| Compound | Symmetry | System | expt. | Theory | Remark | Result |
|---|---|---|---|---|---|---|
| YTiSbO6 | P312, No. 149 | at T = 300 K | - | r²SCAN | - | κ_lat 8.8 W/(m K); phonon thermal conductivity of the isotopically pure crystal 8.8 W/(m K); lattice thermal conductivity at a crystallite size of 100 nm 5.5 W/(m K); phonon thermal diffusivity D_ph 3.6 mm²/s; constant-volume volumetric heat capacity ρc_v 2.47 MJ/(m³ K); heat-capacity-weighted anharmonic linewidth-to-frequency ratio in percent 1.7 |
| BaAs3 | P21/c, No. 14 | - | - | TASK | - | calculated bandgap 1.81 eV |
| Y2Pt2Cu | Immm, No. 71 | - | - | r²SCAN | - | bulk modulus 123 GPa |
| MgBeZn2O4 | I-42m, No. 121 | - | - | HSE | - | lattice parameter a 4.393 Å; c-axis lattice parameter 8.605 Å; volumetric mass density 4.562 g/cm3; average nearest-neighbour interatomic distance 1.786 Å |
| ordered Ga0.875Al0.125Sb | Amm2, No. 38 | Zn dopant on a Ga site (Zn_Ga) (site 3 of 4), 1 of 14 replaced | - | PET-MAD-S 1.6 (machine-learned potential) | - | substitution energy E_sub 0.21 eV |
| CaCdGe | P-62m | - | - | HSE06+SOC | - | undoped a-axis Seebeck coefficient at room temperature -1 μV/K; undoped a-axis Seebeck coefficient at 600 K -58 μV/K; undoped a-axis Seebeck coefficient at 900 K -86 μV/K; c-axis Seebeck coefficient α_c (undoped, T = 300 K) -14 μV/K; c-axis Seebeck coefficient α_c (undoped, T = 600 K) -41 μV/K; c-axis Seebeck coefficient α_c (undoped, T = 900 K) -57 μV/K |
| amorphous B55H45 (ρ = 1.846 g/cm³) | - | - | - | r2SCAN+rVV10 | a learned potential made the glass | Young's modulus E 172.932 GPa; CN_avg 6.304; mean bond distance 1.760 Å; per-atom formation energy 0.090 eV per atom; scalar pressure 19.136 GPa |
| Cs2PtH6 | Fm-3m, No. 225 | free holes | - | HSE06+SOC | - | highest power factor normalised by the relaxation time at room temperature 12 ×10¹⁰ W/(m K² s); highest power factor normalised by the relaxation time at 600 K 17 ×10¹⁰ W/(m K² s); highest power factor normalised by the relaxation time at 900 K 18 ×10¹⁰ W/(m K² s) |
| Ba3Zn5In2O11 | F-43m, No. 216 | negative charge carriers (e⁻) | - | HSE06+SOC | - | highest power factor normalised by the relaxation time at room temperature 2.2 ×10¹⁰ W/(m K² s); highest power factor normalised by the relaxation time at 600 K 6.2 ×10¹⁰ W/(m K² s); highest power factor normalised by the relaxation time at 900 K 11 ×10¹⁰ W/(m K² s) |
| Nb3CTe3 | P21/m, No. 11 | - | - | r²SCAN | - | 450 nm reflectance 42 %; 550 nm reflectance 46 %; 633 nm reflectance 46 %; 650 nm reflectance 46 % |
| CaHf2N3 | P63/mmc, No. 194 | - | - | r²SCAN | - | mean atoms-in-molecules (AIM) charge on Ca 1.39 e; mean atoms-in-molecules (AIM) charge on Hf 2.21 e; mean atoms-in-molecules (AIM) charge on N -1.94 e |
| CaZnSi | Pnma | - | - | r²SCAN | - | Zn–Si nearest-neighbor distance 2.53 Å; Ca–Zn nearest-neighbor distance 3.00 Å |
| Ag2GaSbS4 | Pmn21, No. 31 | - | - | r²SCAN | without LO-TO splitting | highest-frequency Γ mode without LO–TO splitting 371 1/cm |
| alpha-AgAlO2 | - | ε_[1-100] = -2.4%, uniaxial | unstrained AgAlO2 (3-layer polytype, R-3m): a = 2.887, c = 18.316 Å (powder XRD) | HSE | - | lattice parameter a 2.842 Å; c-axis lattice parameter 18.37 Å; volumetric mass density 6.368 g/cm3; average nearest-neighbour interatomic distance 1.943 Å; minimum distance from Al to its nearest neighbors 1.889 Å; longest center-to-vertex distance in the Al coordination polyhedron 1.924 Å |
| Mo2GaC MAX phase | P63/mmc | neutral Mo vacancy, Mo-rich | - | r²SCAN | - | energy of formation 1.19 eV |
| Ag2Ru2O7 | Fd-3m, No. 227 | - | - | r²SCAN | - | ε_2 at 3 eV excluding the intraband (Drude) term 5.8; ε_2 at 5 eV excluding the intraband (Drude) term 3.9 |
| Ca2GeSiN4 | I-4 | N vacancy | - | r2SCAN with HSE06 band edges | further charges may be stable | (0/−) CTL above the VBM 3.31 eV; (0/−) CTL below the CBM 1.70 eV |
| CoTi2NbS6 | R-3, No. 148 | - | - | r²SCAN | - | avg. imaginary dielectric constant from band-to-band transitions (800–2500 nm) 17.6; ⟨σ_abs⟩/V over the 700–1350 nm band for a small sphere in H₂O 7.7 μm² per μm³; ⟨σ_abs⟩/V over the 400–700 nm band for a small sphere in H₂O 16.8 μm² per μm³ |
| Mg3Hg5S8 | R3m | - | - | HSE | - | calculated E_g (direct) 1.290 eV |
| Ti2Pd2AlSb | I-42d | Sb vacancy | - | r2SCAN with HSE06 band edges | - | zero-phonon line for hole capture in charge state 0 0.54 eV; structural relaxation energy after a defect of charge 0 captures a hole 0.06 eV; peak emission energy E_em for hole capture at charge 0 (if radiative) 0.48 eV; 300 K emission peak width (FWHM) for capture of a VBM hole by the 0 charge state 0.13 eV |
| SrTi2F11 | P-1, No. 2 | - | - | r²SCAN | - | C45 1.3 GPa; C46 1.0 GPa; C56 -1.0 GPa |
| La2MgPd4Al3 | P-4m2 | - | - | r²SCAN | - | ε_2 at 0.5 eV excluding the intraband (Drude) term 100; ε_2 at 0.75 eV excluding the intraband (Drude) term 52; ε_2 at 1 eV excluding the intraband (Drude) term 30; ε_2 at 1.25 eV excluding the intraband (Drude) term 22; ε_2 at 1.5 eV excluding the intraband (Drude) term 16; ε_2 at 2 eV excluding the intraband (Drude) term 11 |
| hcp Y | - | - | C11 = 77.9 GPa (hexagonal, single crystal, 298 K, adiabatic), C13 = 21 GPa | BEEF-vdW | - | stiffness matrix element C11 73.1 GPa; stiffness matrix element C13 22.3 GPa |
| CaLa4Y3S8 | R-3m, No. 166 | - | - | r²SCAN | - | average imaginary part of the interband relative permittivity (800–2500 nm) 7.8 |